crystal	symmetry	method	result	measured
Pd2Pt7	P-31m	r2SCAN	hull distance 9 meV/atom; E_coh 5.35 eV atom⁻¹; DOS(E_F) 1.84 per eV per atom; bare linear specific-heat coefficient γ_b 38.97 mJ/(mol K²); crystal density 19.17 g/cm3; formation energy per atom including spin-orbit coupling -0.025 eV atom⁻¹	-
CaCoGe₂	Cmcm	r2SCAN	hull distance 44 meV/atom; E_coh 4.06 eV atom⁻¹; DOS(E_F) 0.55 per eV per atom; bare linear specific-heat coefficient γ_b 5.20 mJ/(mol K²); crystal density 5.59 g/cm3	-
SrAg2SiTe4	I222	r²SCAN+rVV10	hull distance 21 meV/atom; E_coh 3.44 eV atom⁻¹; DOS(E_F) 0.03 per eV per atom; bare linear specific-heat coefficient γ_b 0.48 mJ/(mol K²); crystal density 5.81 g/cm3; formation energy per atom including spin-orbit coupling -0.544 eV atom⁻¹	-
Y2Mg2Co	C2/c	r2SCAN	hull distance 111 meV/atom; E_coh 3.29 eV atom⁻¹; DOS(E_F) 0.65 per eV per atom; bare linear specific-heat coefficient γ_b 7.70 mJ/(mol K²); crystal density 3.92 g/cm3	-
CoIr₄Rh	Pmmn	r2SCAN	hull distance 21 meV/atom; E_coh 6.44 eV atom⁻¹; DOS(E_F) 0.84 per eV per atom; bare linear specific-heat coefficient γ_b 11.94 mJ/(mol K²); crystal density 18.88 g/cm3; formation energy per atom including spin-orbit coupling -0.006 eV atom⁻¹	-
MoPt2GeSi2	Pmc21	r2SCAN	hull distance 5 meV/atom; E_coh 5.59 eV atom⁻¹; DOS(E_F) 0.20 per eV per atom; bare linear specific-heat coefficient γ_b 2.82 mJ/(mol K²); crystal density 11.23 g/cm3; formation energy per atom including spin-orbit coupling -0.533 eV atom⁻¹	-
Ag₈Sc	I4/mmm	r2SCAN	hull distance 56 meV/atom; E_coh 3.05 eV atom⁻¹; DOS(E_F) 0.40 per eV per atom; bare linear specific-heat coefficient γ_b 8.55 mJ/(mol K²); crystal density 9.46 g/cm3	-
Cr2Rh2C	R-3m	r2SCAN	hull distance 90 meV/atom; E_coh 5.12 eV atom⁻¹; DOS(E_F) 0.72 per eV per atom; bare linear specific-heat coefficient γ_b 8.45 mJ/(mol K²); crystal density 9.43 g/cm3	-
Ca₃Ge₂Zn	Pnma	r2SCAN	hull distance 35 meV/atom; E_coh 3.22 eV atom⁻¹; DOS(E_F) 0.27 per eV per atom; bare linear specific-heat coefficient γ_b 3.84 mJ/(mol K²); crystal density 3.61 g/cm3	-
C₇Sc₄	P2₁/c	r2SCAN	hull distance 33 meV/atom; E_coh 6.75 eV atom⁻¹; DOS(E_F) 0.03 per eV per atom; bare linear specific-heat coefficient γ_b 0.8 mJ/(mol K²); crystal density 3.36 g/cm3	-
CuHf₂Mo	P4/mmm	r2SCAN	hull distance 42 meV/atom; E_coh 5.68 eV atom⁻¹; DOS(E_F) 0.84 per eV per atom; bare linear specific-heat coefficient γ_b 7.88 mJ/(mol K²); crystal density 12.23 g/cm3; formation energy per atom including spin-orbit coupling -0.126 eV atom⁻¹	-
Cr₂Ru	Fd3̄m	r2SCAN	hull distance 218 meV/atom; E_coh 4.21 eV atom⁻¹; DOS(E_F) 0.77 per eV per atom; bare linear specific-heat coefficient γ_b 5.40 mJ/(mol K²); crystal density 9.40 g/cm3	-
La2MgGe6	C2/m	r2SCAN	hull distance 0.0 meV/atom; E_coh 4.23 eV atom⁻¹; DOS(E_F) 0.19 per eV per atom; bare linear specific-heat coefficient γ_b 4.05 mJ/(mol K²); crystal density 6.01 g/cm3	-
Ge₂Ni₅Rh	Pbam	r2SCAN	hull distance 37 meV/atom; E_coh 4.80 eV atom⁻¹; DOS(E_F) 0.54 per eV per atom; bare linear specific-heat coefficient γ_b 10.16 mJ/(mol K²); crystal density 9.70 g/cm3	-
Al₁₁Mg₁₇Mn	Cm	r2SCAN	hull distance 25 meV/atom; E_coh 2.50 eV atom⁻¹; DOS(E_F) 0.35 per eV per atom; bare linear specific-heat coefficient γ_b 24.1 mJ/(mol K²); crystal density 2.24 g/cm3	-
La4NS3	I4/mmm	r2SCAN	hull distance 79 meV/atom; E_coh 5.81 eV atom⁻¹; DOS(E_F) 0.45 per eV per atom; bare linear specific-heat coefficient γ_b 8.40 mJ/(mol K²); crystal density 5.76 g/cm3	-
Rb6Br5	C2/m	r²SCAN+rVV10	hull distance 33 meV/atom; E_coh 2.90 eV atom⁻¹; DOS(E_F) 0.04 per eV per atom; bare linear specific-heat coefficient γ_b 1.0 mJ/(mol K²); crystal density 3.12 g/cm3	-
Bi₂CaPd₄	P4₂/mnm	r2SCAN	hull distance 45 meV/atom; E_coh 3.74 eV atom⁻¹; DOS(E_F) 0.39 per eV per atom; bare linear specific-heat coefficient γ_b 6.37 mJ/(mol K²); crystal density 10.1 g/cm3; formation energy per atom including spin-orbit coupling -0.412 eV atom⁻¹	-
Y3Pt12Zn	P4/mmm	r2SCAN	hull distance 6 meV/atom; E_coh 6.00 eV atom⁻¹; DOS(E_F) 0.76 per eV per atom; bare linear specific-heat coefficient γ_b 28.5 mJ/(mol K²); crystal density 16.72 g/cm3; formation energy per atom including spin-orbit coupling -0.839 eV atom⁻¹	-
GaMgSi	Pnma	r2SCAN	hull distance 137 meV/atom; E_coh 3.06 eV atom⁻¹; DOS(E_F) 0.26 per eV per atom; bare linear specific-heat coefficient γ_b 1.83 mJ/(mol K²); crystal density 3.78 g/cm3	-
FeMo₂Nb₃	Cmmm	r2SCAN	hull distance 60 meV/atom; E_coh 5.91 eV atom⁻¹; DOS(E_F) 0.62 per eV per atom; bare linear specific-heat coefficient γ_b 8.76 mJ/(mol K²); crystal density 9.04 g/cm3	-
Ag₃Sn	Imm2	r2SCAN	hull distance 61 meV/atom; E_coh 2.91 eV atom⁻¹; DOS(E_F) 0.27 per eV per atom; bare linear specific-heat coefficient γ_b 2.60 mJ/(mol K²); crystal density 9.66 g/cm3; formation energy per atom including spin-orbit coupling 0.064 eV atom⁻¹	Ag3Sn (Pmmn): density 9.83 g/cm³ (aged filings), formation enthalpy -18.76 kJ/mol, or -0.04862 eV/atom (298.15 K, solid-state EMF at 327-427 K)
Ag₃TiZn₁₂	P4/mmm	r2SCAN	hull distance 32 meV/atom; E_coh 1.99 eV atom⁻¹; DOS(E_F) 0.28 per eV per atom; bare linear specific-heat coefficient γ_b 10.6 mJ/(mol K²); crystal density 8.11 g/cm3	-
Na3Y2PaSe6	C2/m	r²SCAN+rVV10	hull distance 32 meV/atom; E_coh 4.74 eV atom⁻¹; DOS(E_F) 0.41 per eV per atom; bare linear specific-heat coefficient γ_b 11.6 mJ/(mol K²); crystal density 5.19 g/cm3; formation energy per atom including spin-orbit coupling -1.803 eV atom⁻¹	-